Simulation summary

Within r²SCAN, LiTi2O3(OH)3 [Cm] is found to have an atomic volume of 9 Å^3/atom.

In the lab, InN (P63mc) at ambient pressure shows a volume of 15.39 Å³/atom (diffraction). InN (at a pressure of 1.5 GPa) was studied in PET-MAD-S 1.6 (machine-learned potential), where its atomic volume equals 15 Å^3/atom.

Cs2Co2Te2Cl [I4/mmm] was studied in r²SCAN+rVV10, where its atomic volume equals 29 Å^3/atom.

Measurements on BaGeF6 (R-3m) find a volume of 13.63 Å³/atom (diffraction). BaGeF6 [Fm-3m] was studied in PBE, where its atomic volume equals 22 Å^3/atom.

Li2Nd2CS2 [R-3m] was studied in PBE, where its atomic volume equals 19 Å^3/atom.

Within PBE, Gd2Pt17 [P-6m2] is found to have an atomic volume of 18 Å^3/atom.

cubic CsGeBr3 [Pm-3m] was studied in PBE, where its atomic volume equals 35 Å^3/atom.

Th7Ru3 [P63mc] was studied in r²SCAN, where its atomic volume equals 27 Å^3/atom.

Within PBE, HfGeSi2O8 [P3m1] (at a pressure of 4.5 GPa) is found to have an atomic volume of 21 Å^3/atom.

When unstrained BN (F-43m) is measured, the volume is 5.91 Å³/atom (diffraction). Within GFN1-xTB (tight binding), BN [P-6m2] (biaxial ε_∥ = -3%, (0001) plane) is found to have an atomic volume of 9 Å^3/atom.

Within r²SCAN+rVV10, needle-like SrHfSe3 is found to have an atomic volume of 25 Å^3/atom.

Within r²SCAN+rVV10, YRhGa2 [Cmcm] is found to have an atomic volume of 18 Å^3/atom.

Pt2GaAl2 [P-3m1] was studied in PBE, where its atomic volume equals 17 Å^3/atom.

Measurements on Ba (Im-3m) at ambient pressure find a volume of 63.44 Å³/atom (300 K, diffraction). Within PBEsol, Ba [Im-3m] (at a pressure of 3 GPa) is found to have an atomic volume of 46 Å^3/atom.

Ga7BAs8 [Pm] was studied in r²SCAN, where its atomic volume equals 21 Å^3/atom.

Within r²SCAN, Hf2IrCuSn2 [I-42d] is found to have an atomic volume of 20 Å^3/atom.